{"formula": "monoclinic gallium rhodium oxide GaRh3O6", "sg": "#10", "xc": "r2SCAN meta-GGA", "11 component of the elastic stiffness tensor in Voigt notation [GPa]": 489, "12 component of the elastic stiffness tensor in Voigt notation [GPa]": 186, "13 component of the elastic stiffness tensor in Voigt notation [GPa]": 115, "22 component of the elastic stiffness tensor in Voigt notation [GPa]": 384, "23 component of the elastic stiffness tensor in Voigt notation [GPa]": 124, "33 component of the elastic stiffness tensor in Voigt notation [GPa]": 369}
{"formula": "tetragonal CrNi12Ga3 intermetallic", "sg": "#123", "xc": "r2SCAN meta-GGA", "density of states at the Fermi level [per eV per atom]": 0.67}
{"formula": "cubic Hf3N4", "case": "Si incorporated on the N sublattice (Si(N))", "xc": "r2SCAN with HSE06 band edges", "ZPL energy for hole capture by the -1 charge state [eV]": 1.17, "E_rel (h⁺ capture at q = -1) [eV]": 0.38, "average vibrational quantum for hole capture by a center of charge -1 [meV]": 45, "Huang–Rhys factor (lower bound) for hole capture in the -1 charge state": 8.5, "ΔEb (classical, nonradiative hole capture, q = -1) [eV]": 0.40, "luminescence band maximum for radiative capture of a hole by the defect with charge -1 [eV]": 0.78}
{"formula": "orthorhombic barium lanthanum indium sulfide BaLa2In2S7", "sg": "#55", "xc": "r2SCAN meta-GGA", "5p orbital population per Ba atom (occupied states)": 6.0, "DOS-weighted average of E − E_VBM over occupied Ba 5p states [eV]": -12.38, "5d orbital population per La atom (occupied states)": 1.7, "4f orbital population per La atom (occupied states)": 0.2, "DOS-weighted average of E − E_VBM over occupied La 4f states [eV]": -1.42, "5s orbital population per In atom (occupied states)": 0.9}
{"formula": "triclinic C11H7NO6", "sg": "#2", "xc": "r2SCAN+rVV10", "energy above hull (E_hull) [meV atom⁻¹]": 374, "cohesive energy Ec [eV/atom]": 5.23, "density ρ [g/cm^3]": 1.69}
{"formula": "monoclinic C6H12CaCoO12", "sg": "#15", "xc": "HSE06 hybrid DFT", "computed Eg [eV]": 4.91}
{"formula": "MgHfCuIn", "sg": "P4mm", "xc": "r2SCAN meta-GGA", "5d orbital population per Hf atom (occupied states)": 3.3, "DOS-weighted average of E − EF over occupied Hf 5d states [eV]": -2.01, "3d orbital population per Cu atom (occupied states)": 9.7, "DOS-weighted average of E − EF over occupied Cu 3d states [eV]": -3.44, "5s orbital population per In atom (occupied states)": 1.2, "DOS-weighted average of E − EF over occupied In 5s states [eV]": -5.93}
{"formula": "orthorhombic CaLaAu10 intermetallic", "sg": "#47", "xc": "r2SCAN meta-GGA", "interband part of Im ε(ω) at a photon energy of 0.5 eV": 81, "interband part of Im ε(ω) at a photon energy of 0.75 eV": 45, "interband part of Im ε(ω) at a photon energy of 1 eV": 25, "interband part of Im ε(ω) at a photon energy of 1.25 eV": 14, "interband part of Im ε(ω) at a photon energy of 1.5 eV": 12, "interband part of Im ε(ω) at a photon energy of 2 eV": 9.9}
{"formula": "CdZnAs4", "sg": "F222", "xc": "r2SCANh", "remark": "without LO-TO splitting", "highest-frequency Γ mode without LO–TO splitting [cm⁻¹]": 269}
{"formula": "Y2Ga3Al2", "sg": "Cmcm", "xc": "r2SCAN meta-GGA", "formation energy [eV/atom]": -0.56}
{"formula": "hexagonal ScHfAu2Ga2 intermetallic", "sg": "#187", "case": "(10-10) slab, terminated by a half layer of Au, with 2 Ga beneath and, on the other side, terminated by a half layer of Au, with ScHf beneath", "xc": "r2SCAN meta-GGA", "mean specific surface energy [J m-2]": 1.75, "mean surface stress (fxx + fyy)/2 (tension positive) [N/m]": 2.1}
{"formula": "Sb2(SO4)3", "sg": "P21/c", "xc": "r2SCAN meta-GGA", "V/N [Å³ per atom]": 13.4, "measured": "volume = 12.96 Å³/atom (diffraction)"}
{"formula": "RhSn", "sg": "P213", "case": "(100) surface, sites: 2", "xc": "RPA, on RPBE's structures", "RPA adsorption energy of CO [eV]": -1.20}
{"formula": "Ag2ZnSiS4", "sg": "Pc", "xc": "HISS", "computed Eg [eV]": 3.58, "measured": "optical gap = 3.28 eV"}
{"formula": "rhombohedral titanium vanadium carbide TiV2C2", "sg": "#166", "xc": "DFT (PBEsol)", "bulk modulus B [GPa]": 239}
{"formula": "monoclinic B2Ba2O5", "sg": "#14", "xc": "HSE06 hybrid DFT", "computed direct band gap [eV]": 5.78, "computed energy gap including spin-orbit interaction [eV]": 5.74}
{"formula": "orthorhombic barium lead oxide Ba2PbO4(010)", "sg": "#64", "case": "slab: large", "xc": "the study of adsorption in HSE06 (starting from r2SCAN's structures)", "E_ads of CO (HSE06) [eV]": -0.69}
{"formula": "monoclinic C12H15Cl2O4P", "sg": "#4", "xc": "r2SCAN+rVV10", "energy above hull (E_hull) [meV atom⁻¹]": 179, "cohesive energy Ec [eV/atom]": 4.65, "density ρ [g/cm^3]": 1.56}
{"formula": "cubic Co2MnGe (110) grown on hexagonal LaZn5 (10-10)", "xc": "r2SCAN+rVV10", "work of separation per unit area [J m-2]": 3.11, "minimum interfacial distance [Å]": 2.36, "CPD [eV]": 0.550}
{"formula": "Nb5Te4–CdZnTe2 (110) interface", "xc": "r2SCAN meta-GGA", "interfacial energy σ [J m-2]": 0.38}
{"formula": "monoclinic C12H6Li2O4", "sg": "#14", "case": "F incorporated on the O sublattice (F(O)), site 4e at 0.1 0.67 0.57", "xc": "r2SCAN+rVV10 with HSE06 band edges", "remark": "further charges may be stable", "PL FWHM (300 K, hole capture, initial charge 0) [eV]": 0.55}
{"formula": "pyrochlore Bi2Sn2O7", "sg": "Fd-3m", "case": "-2% uniaxial strain along [110]", "xc": "r2SCAN meta-GGA", "density ρ [g/cm^3]": 8.533, "⟨dNN⟩ [Å]": 2.122, "minimum first-shell distance around Sn [Å]": 2.041, "largest Sn–ligand distance in the first coordination shell [Å]": 2.080, "mean transverse normal strain [%]": 0.623}
{"formula": "Sr2InTiS5", "sg": "Cmc21", "xc": "r2SCAN meta-GGA", "bulk modulus B [GPa]": 49}
{"formula": "triclinic AsSe2Te", "sg": "#1", "xc": "HSE06+SOC", "undoped conductivity σ divided by scattering time τ at 900 K [×10¹⁸ per Ω m s]": 0.0018}
{"formula": "InZrTe", "sg": "P4/nmm", "xc": "r2SCAN meta-GGA", "interband part of Im ε(ω) at a photon energy of 0.5 eV": 17, "interband part of Im ε(ω) at a photon energy of 0.75 eV": 17, "interband part of Im ε(ω) at a photon energy of 1 eV": 21, "interband part of Im ε(ω) at a photon energy of 1.25 eV": 13, "interband part of Im ε(ω) at a photon energy of 1.5 eV": 12, "interband part of Im ε(ω) at a photon energy of 2 eV": 10}
{"formula": "orthorhombic ordered Mn2Ga0.5Al0.5", "sg": "#65", "xc": "DFT (PBEsol)", "computed Eg [eV]": 0.00}
{"formula": "trigonal MgSe4Te2Zn5", "sg": "#157", "xc": "DFT (PBEsol)", "wavenumber of the lowest-lying optical phonon at the Brillouin zone centre (negative if imaginary) [cm⁻¹]": 46.78}
{"formula": "NbPt12Al3", "sg": "P4/mmm", "xc": "r2SCAN meta-GGA", "interband part of Im ε(ω) at a photon energy of 3 eV": 20, "interband part of Im ε(ω) at a photon energy of 5 eV": 6.4}
{"formula": "monoclinic manganese chromium selenide Mn2CrSe6", "sg": "#12", "xc": "HSE06 hybrid DFT", "computed Eg [eV]": 0.00}
{"formula": "VCo3Si4", "sg": "R3", "xc": "r2SCAN meta-GGA", "wavenumber of the lowest-lying optical phonon at the Brillouin zone centre (negative if imaginary) [cm⁻¹]": 140.7}
{"formula": "tetragonal magnesium cobalt fluoride MgCoF4", "sg": "#121", "xc": "r2SCAN+U", "energy separation to the next valence band of the same spin [eV]": 0.01}
{"formula": "monoclinic silver indium tungsten oxide AgInW2O8", "sg": "#13", "case": "neutral O vacancy (V(O)), site 4g at 0.37 0.4 0.45, O-rich", "xc": "r2SCAN meta-GGA", "unrelaxed defect formation energy [eV]": 5.20, "change in total magnetic moment [Bohr magnetons]": 0.0}